DFT results

DFT (r2SCAN) run on Mo2N [P-31m] finished: lowest zone-center optical phonon frequency (negative if imaginary) = 134.8 cm^-1
DFT (r2SCAN) run on BaCa2Ag2 [Cmc21, no. 36] finished: interband imaginary permittivity ε″ at 0.5 eV = 89, interband imaginary permittivity ε″ at 0.75 eV = 55, interband imaginary permittivity ε″ at 1 eV = 32, interband imaginary permittivity ε″ at 1.25 eV = 18, interband imaginary permittivity ε″ at 1.5 eV = 16, interband imaginary permittivity ε″ at 2 eV = 4.9
DFT (r2SCAN) run on EuPd3B [Pm-3m, no. 221] finished: calculated Eg = 0.0 eV
DFT (r2SCAN) run on KBS2O8 [P4/ncc, no. 130], temperature: 600 K finished: κ_lat (a axis) = 0.74 W/m·K, b-axis lattice thermal conductivity = 0.74 W/m·K
r2SCAN shifted to the HSE06 gap run on Hf2Pt2GaSb [I-42d] finished: static refractive index n(0) = 3.87, optical permittivity ε_opt = 15.0, index of refraction at 589 nm = 5.08, zero-frequency electronic birefringence Δn(0) = 0.009, 589 nm birefringence = 0.009, energy at which direct absorption first reaches 1 per micrometre = 1.76 eV
DFT (r2SCAN) run on Y2ZrGa9 [P4/mmm, no. 123] finished: volume-normalized absorption cross section of a small nanosphere in water (400–700 nm) = 11 μm²/μm³, volume-normalized absorption cross section of a small nanosphere in water (700–1350 nm) = 4.2 μm²/μm³
r2SCAN+rVV10 run on Fd-3m MgAl2O4(100) on Fm-3m LiF(100) finished: shortest nearest-neighbour distance across the interface = 1.87 Å
r2SCAN+U run on Mn2GeO4 [Pbam] finished: energy offset ΔE to the next same-spin valence band = 0.00 eV
DFT (r2SCAN) run on Fe5Al8 [I4/m, no. 87] finished: calculated Eg = 0.0 eV
DFT (PBEsol) run on Ti5Ir4Al [P4/mmm, no. 123] finished: lowest zone-center optical phonon frequency (negative if imaginary) = 56.32 cm^-1
r2SCAN+rVV10 run on C14H28N2O12Zn [P-1, no. 2] finished: N 2p orbital occupancy per atom = 3.6, band center ε_2p − E_VBM of occupied N states = -4.28 eV, H 1s orbital occupancy per atom = 0.5, band center ε_1s − E_VBM of occupied H states = -5.99 eV, Zn 3d orbital occupancy per atom = 10, band center ε_3d − E_VBM of occupied Zn states = -3.65 eV
r2SCAN with HSE06 band edges run on BaTa2O6 [P-31m, no. 162], Ba vacancy defect finished: no. of unpaired e⁻ (charge +4) = 0.00, no. of unpaired e⁻ (charge +3) = 1, no. of unpaired e⁻ (charge +2) = 0.00, no. of unpaired e⁻ (charge -1) = 1, no. of unpaired e⁻ (charge -2) = 0.00
DFT (r2SCAN) run on NaCuTe [P4/nmm] finished: electron density-of-states effective mass = 0.15 m_e, effective conduction band density of states (300 K) = 1.4e+18 cm⁻³, energy offset of the second conduction band from the first = 0.40 eV, hole effective mass = 0.53 m_e, hole DOS mass mdh = 1.6 m_e, valence-band effective DOS at 300 K = 5.2e+19 cm⁻³
DFT (r2SCAN) run on LaZrSbO6 [P312, no. 149], temperature: 300 K finished: cutoff frequency for 50% of the phonon heat transport = 62 cm^-1, cutoff frequency for 90% of the phonon heat transport = 198 cm^-1
HSE06+SOC run on ScInS2 [R-3m, no. 166] finished: thermoelectric power of the undoped crystal at 600 K = 245 μV/K, thermoelectric power of the undoped crystal at 900 K = 146 μV/K
DFT (PBEsol) run on Rb2AuCl [R-3m, no. 166] finished: me* = 0.42 m_e
hybrid DFT (HSE06) run on YWN3 [C2/c, no. 15] finished: calculated Eg = 3.4 eV
r2SCAN+rVV10 run on Ta10TeSe3 [P4mm, no. 99] finished: volume = 19 Å3/atom
DFT (r2SCAN) run on Rb2RaBr4 [I-42d, no. 122] finished: r2SCAN gap without SOC = 4.91 eV
DFT (PBEsol) run on MgSnCSe [Aem2] finished: energy relative to the I212121 ordering = 47.63 meV atom⁻¹
DD-r2SCANH with spin-orbit coupling run on ZnGeAsP [I212121, no. 24] finished: calculated Eg = 1.5 eV
r2SCAN+rVV10 run on CeH2Cl [P-3m1] finished: valence-band effective DOS at 300 K = 9.6e+20 cm⁻³, energy offset ΔE to the next same-spin valence band = 0.00 eV, absolute VBM↑–VBM↓ separation = 1.41 eV
DFT (r2SCAN) run on YMgCuGa [F-43m] finished: minimum magnesium–copper bond distance d_min = 2.91 Å, minimum yttrium–copper bond distance d_min = 2.91 Å, minimum yttrium–gallium bond distance d_min = 2.91 Å
DFT (r2SCAN) run on Pt5AgZn6 [Cmmm, no. 65] finished: minimum platinum–zinc bond distance d_min = 2.64 Å, minimum silver–zinc bond distance d_min = 2.71 Å
r2SCAN+rVV10 run on amorphous Ge44Se31Te17As8 (remark: a learned potential made the glass) finished: harmonic vibrational heat capacity per unit mass at 500 K = 0.292 J/g·K, harmonic vibrational heat capacity per unit mass at 600 K = 0.293 J/g·K
MACE-MPA-0 (machine-learned potential) run on AlRh2Si [P4/mmm, no. 123] finished: bulk elastic modulus = 212 GPa
r2SCAN, of the electrons alone, at long wavelengths run on ZrO(SeO3) [Pnma, no. 62] finished: n = 1.938, birefringence Δn = 0.117
vdW-DF3-opt2 run on theta-TaN, -3.6% (10-10) biaxial strain finished: volume = 10 Å3/atom [expt.: unstrained TaN (P-6m2): volume 10.78 Å³/atom (diffraction)]
r2SCAN+SOC run on La3YZr4O14 [R-3m], electrons finished: thermopower S with 1e+18 carriers/cm³ at 600 K = -578 μV/K, thermopower S with 1e+19 carriers/cm³ at 600 K = -381 μV/K, thermopower S with 1e+20 carriers/cm³ at 600 K = -193 μV/K, thermopower S with 1e+21 carriers/cm³ at 600 K = -50 μV/K
revM11 run on HgZn2S2Se [R3m, no. 160], As substitutional on S (next to 4 Zn), 1 out of 8 (remark: doubtful) finished: calculated maximum gap around the Fermi energy = 2.334 eV, net μ_spin per cell = 0.000 Bohr magnetons, max. atomic spin moment ms = 0.000 Bohr magnetons
r2SCAN+U run on MgTi2O4 [I41/a, no. 88] finished: specific isochoric heat capacity cv at T = 298 K = 0.708 J/g·K
DFT (r2SCAN) run on Si5GeSn4 [I-4m2], at 4 GPa finished: lowest zone-center optical phonon frequency (negative if imaginary) = 57.33 cm^-1